Simulation summary

[r²SCAN] LaMgNi₂ [P6₃/mmc, #194]: plasma energy ħω_p = 3.28 eV, rms Fermi velocity ⟨v_F²⟩^(1/2) = 3.89 ×10⁵ m/s, product of electrical resistivity ρ and carrier mean free path λ = 18.3 ×10⁻¹⁶ Ω m², ħω_p,min = 2.92 eV, maximum plasma frequency = 3.44 eV, ρλ product along the best axis = 17.4 ×10⁻¹⁶ Ω m²
[r²SCAN] SrPd4Si [Pmma]: R(450 nm) = 52 %, R(550 nm) = 57 %, R(633 nm) = 58 %, R(650 nm) = 59 %
[r²SCAN] SrZr(BO₃)₂ [R-3, #148]: rigidity modulus = 48 GPa, Young's modulus E = 127 GPa
[r²SCAN] Ti₂CrAg [P4/mmm, #123]: cell volume per atom = 15.5 Å^3/atom
[PBE0] BaCoF4 [Cmc21]: lattice parameter a = 4.181 Å, unit-cell edge length b = 14.794 Å, length of lattice vector c = 5.910 Å; vs experimental value: a = 4.217, b = 14.657, c = 5.866 Å (296 K, diffraction, on the paper's own axes)
[r2SCAN+rVV10] CH3NH3SnBr3 [Pm]: average Bader charge of N = -1.11 e, average Bader charge of H = 0.28 e, average Bader charge of Sn = 1.17 e, average Bader charge of C = 0.25 e, average Bader charge of Br = -0.66 e
[r2SCAN+rVV10] SrSn₃Se₄ [Cmmm, #65]: cell volume per atom = 28.0 Å^3/atom
[PBEsol+DMFT at 600 K, paramagnetic] MnZrO₃ [Ibca, #73]: maximum DMFT instantaneous local moment √⟨m_z²⟩ = 4.86 Bohr magnetons, largest long-lived local moment of the paramagnet along a single axis from dynamical mean-field theory = 4.84 Bohr magnetons, paramagnetic bandgap E_g calculated with DMFT = 3.3 eV
[r²SCAN] MgRuZn₄ [Immm, #71]: Ru 4d contribution to N(E_F) in states per eV per Ru atom = 0.93, Zn 3d contribution to N(E_F) in states per eV per Zn atom = 0.008
[SevenNet-l3i5 (machine-learned potential)] IrAu₇ [Fm-3m, #225]: bulk modulus B = 167 GPa
[PBEsol+U] BaSrFe₄O₈ [P-31m, #162] (remark: without LO-TO splitting): highest phonon wavenumber at q = 0 (without LO–TO splitting) = 796 cm^-1
[HSE] Si₄₀N₄₀O₂₀ glass, Au substitutional on Si (Au(Si)), average over sites (remark: this method missed its lab check in oxides; a learned potential made the glass; only 3 of 6 sites gave a value): E_vert(0→-1) referenced to the valence band maximum = 2.61 eV, vertical defect level below E_c, charge state 0 to -1 = 2.26 eV, E_vert(-1→0) referenced to the valence band maximum = 0.75 eV, vertical defect level below E_c, charge state -1 to 0 = 4.13 eV
[LDA] HfS2 [P63/mmc]: calculated bandgap = 0.00 eV; vs experimental value: HfS2 (CdI2-type layered hexagonal, P-3m1): band gap 2.01 eV (single crystal, 300 K, optical absorption)
[r²SCAN] Pd2Ag [I4/mmm]: ε_2 at 3 eV excluding the intraband (Drude) term = 9.8, ε_2 at 5 eV excluding the intraband (Drude) term = 4.8
[r2SCAN+U] Mn₇V₅O₁₆ [P2₁/c, #14]: formation energy from the elements = -2.27 eV/atom
[HSE] Sr(NH2)2 [I41/amd]: optical permittivity ε_opt = 2.57, refractive index (RI) = 1.60, optical anisotropy Δn = 0.009, R (below E_g) = 0.054, electronic polarizability = 6.77 Å³ per formula unit